DFT results

L12 Cu3Au (Pm-3m); r²SCAN+D3; bulk modulus: 173 GPa; vs experimental value: bulk modulus 152 GPa
Ti2Ru4Ni2AlSi3 (I4mm); PET-OMat-S (machine-learned potential); shear modulus (Hill average): 88.47 GPa; Young's modulus (Hill average): 232.3 GPa; highest zone-centre vibration of the computed cell: 412.8 cm⁻¹; Poisson's ratio (Hill average): 0.313; longitudinal speed of sound in a polycrystal: 6.478 km/s; transverse speed of sound in a polycrystal: 3.381 km/s
RbFeNpN3 (P-1); r2SCAN; electron mass (at 6° from a): 1.6 m_e; electron mass (at 8° from [01−1]): 5.1 m_e; electron mass (at 11° from [011]): 37 m_e
RuPdSb6 (C2/m); r²SCAN+rVV10; energy of formation: -0.3 eV/atom
NaCr(CO$_{3}$)(PO$_{4}$) (P2$_{1}$); r²SCAN+U; energy above hull: 80 meV/atom; density: 2.73 g/cm³
ordered TiIn$_{0.8}$Al$_{0.2}$ (P4/mmm); r2SCAN; plasma frequency: 2.84 eV; rms Fermi velocity: 3.11 ×10⁵ m/s; resistivity times mean free path: 21.1 ×10⁻¹⁶ Ω m²; lowest plasma frequency: 1.60 eV; highest plasma frequency: 3.28 eV; resistivity times mean free path along best axis: 15.3 ×10⁻¹⁶ Ω m²
Ba3BiPu2O9 (Cm); r²SCAN+U; net moment: 0.0 μB/atom
Ba$_{2}$ZnIn$_{3}$Al$_{4}$ (P$\bar{4}$m2); r2SCAN; density: 5.14 g/cm³
cubic Rb$_{2}$SnBr$_{6}$; PBEsol; energy of formation: -1.2 eV/atom
C17H17NO4Zn (C2); r²SCAN+rVV10; bulk over shear modulus: 2.50; longitudinal sound speed: 3.45 km/s; transverse sound speed: 1.76 km/s; mean sound speed: 1.98 km/s; Debye temperature: 277 K; minimum lattice thermal conductivity: 0.86 W/(m K)
Ag3NSeO3 (R3c), C on N's site; r²SCAN with HSE06 band edges; transition level above valence band (0/-1): 1.25 eV; transition level below conduction band (0/-1): 0.61 eV
BiRhS (P2$_{1}$3), excess electron self-trapped as a small polaron; r2SCAN (remark: no self-trapped carrier was found); trapping energy: 0.00 eV